Computed values

Compound  Symmetry  Functional  Remark  Elastic stiffness constant C11 [GPa]  Elastic stiffness constant C12 [GPa]  Elastic stiffness constant C13 [GPa]  Elastic stiffness constant C33 [GPa]  Elastic stiffness constant C44 [GPa]  Elastic stiffness constant C66 [GPa]  observed
rock-salt CrN  Fm-3m  rev-vdW-DF2  in the listed cell's axes, as a mean over any domains of the calculated Pmmn structure  572  109  109  572  119  119  CrN (Fm-3m): C11 = 540 GPa (film, X-ray diffraction strain analysis of a polycrystalline coating)